According to LDA, ordered W0.5Mo0.5Ru3 in P-6m2 has a density of states within about 0.4 eV of the Fermi level of 0.978 states/eV per atom.
According to PBEsol, SrMgBiH in P-3m1 has a formation energy of -0.56 eV/atom.
According to r2SCAN, Mn4WN5 in I-4 has a density of 6.50 g/cm³, a cohesive energy of 5.06 eV/atom and a states at Fermi level of 0.344 per eV per atom.
According to r2SCAN, K3Li(SO4)2 in P-3m1 (remark: without LO-TO splitting) has a highest zone-center phonon of 1207 cm-1.
According to PBEsol, at 300 K with vibrations, RbOH (rubidium hydroxide) in Cmc21 has a volume at 300 K with vibrations by PBEsol of 15.89 Å³ per atom.
According to r2SCAN, TmAgSe2 in P212121 has a density of 7.48 g/cm³ and an energy above competing phases of 2 meV/atom. Experiment gives TmAgSe2 (P212121) a density of 7.35 g/cm³ (orthorhombic, AgErSe2 type, X-ray density).
At the r2SCAN level, Fe2Sn3S6 in P31m shows a magnetic moment of 0.00 μB/atom.
At the r2SCAN level, LiNi2FeO4 in P4/mmm shows a largest atomic moment of 3.82 μB, a magnetisation of 0.00 T and a lead of parallel spins over the best other order of -209 meV per magnetic atom.
At the r2SCAN level, LiLuF4 (LuLF) in I41/a shows a share of the lattice thermal conductivity that is tunnelling between modes at 300 K by the Boltzmann equation in r2SCAN of 8 %, a ratio of the best direction's lattice thermal conductivity to the worst's at 300 K by the Boltzmann equation in r2SCAN of 1.19, a lattice thermal conductivity in its worst direction at 300 K by the Boltzmann equation in r2SCAN of 5.01 W/(m K), a mean width of the phonons, as a share of their frequency, in r2SCAN at 300 K of 2.3 %, a lattice thermal conductivity in its best direction at 300 K by the Boltzmann equation in r2SCAN of 5.95 W/(m K) and a free path beyond which half of the heat is carried at 300 K by the Boltzmann equation in r2SCAN of 42.3 nm.
According to PBEsol, Pt2Al3 in P-3m1 (at 10 GPa) has a change in volume of -5.214 %.
According to r2SCAN, Na2SiH6 in P-3m1 has a formation energy of -0.14 eV/atom.
According to PET-OMat-S (machine-learned potential), B2 cobalt monoaluminide in Pm-3m ((001) plane strained biaxially by -0.8%) has a volume of 11.5 Å³/atom.
According to r2SCAN, PtSiSb in P21/c (temperature: 300) has a lattice thermal conductivity in its best direction at 300 K by the Boltzmann equation in r2SCAN of 23.81 W/(m K), a lattice thermal conductivity in r2SCAN at 300 K in the worst direction of 15.76 W/(m K), a ratio of the lattice thermal conductivity in r2SCAN at 300 K in the best direction to that in the worst of 1.5, a mean lattice thermal conductivity with one isotope of each element at 300 K by the Boltzmann equation in r2SCAN of 20.75 W/(m K), a mean width of the phonons, as a share of their frequency, in r2SCAN at 300 K of 0.5 % and a share of the heat-carrying phonons' scattering that is by four-phonon collisions at 300 K by the Boltzmann equation in r2SCAN of 3 %.
According to BLYP, YP in Fm-3m has a volume of 23.8 Å³/atom. Experimentally, YP (Fm-3m) has a volume of 22.57 Å³/atom (diffraction).
According to r2SCAN, CaMg2Pd in Cmcm has a share of sunlight that a flat surface absorbs of 24 %, a plasmonic quality −ε1/ε2 at 633 nm of 1.89, a reflectance at 633 nm of 79 %, a transmittance of daylight through a film 10 nm thick of 46 %, a contrast of the reflectance between polarisations at 633 nm of 14 points and a mean ε2 of the transitions between bands from 800 to 2500 nm of 33.3.
According to PBEsol, Sc2InN3 in I4/mmm ((001) plane strained biaxially by +0.75%) has a lowest optical phonon at the zone centre (negative if imaginary) of 131.0 cm⁻¹, a mean lattice thermal conductivity at 300 K of 14.33 W/(m K), a lattice thermal conductivity across the c axis at 300 K of 16.13 W/(m K) and a mean lattice thermal conductivity at 300 K with a single isotope of each element of 14.34 W/(m K).
At the r2SCAN with spin-orbit coupling level, AsTeCl in P-3m1 shows a spin splitting at the valence edge in r2SCAN of 0.000 meV, a Rashba coefficient of the valence edge in r2SCAN of 0.00 eV Å, a spin splitting at the conduction edge in r2SCAN of 0.000 meV, a Rashba coefficient of the conduction edge in r2SCAN of 0.00 eV Å and a valley splitting of the valence edge in r2SCAN of 0.000 meV.
At the PBE+D3(BJ) level, a sheet of BiSb3Se3Te3 in Pm (1 layer) shows a cleavage energy of 0.43 J/m2.
At the LDA level, Zn4SnGeSi2N8 in P1 (remark: doubtful: it includes the strain energy of another functional's geometry) shows a formation energy of -0.69 eV/atom.
At the r2SCAN level, C1b MnPtSb shows a density of 10.30 g/cm³, an energy above competing phases of -40 meV/atom, a cohesive energy of 4.43 eV/atom and a states at Fermi level of 0.30 per eV per atom. When it is measured, the density is 10.38 g/cm³ (C1b, slowly cooled from 850 C, ordered).
According to r2SCAN, the (001) surface of HfTiO4 in C2/m (7.2 Å film) has a surface ionization energy of 6.43 eV.
According to PBE, Ce2PdIn8 in P4/mmm has a magnetic moment of 0.00 μB/atom.
At the HSE06 level, Li2SnF6 (lithium hexafluorostannate) in P-31m shows a formation energy of -2.86 eV/atom.
According to r2SCAN, BaPbO2 in C2/c has a least direct gap in r2SCAN, from whose bands the model starts of 2.11 eV.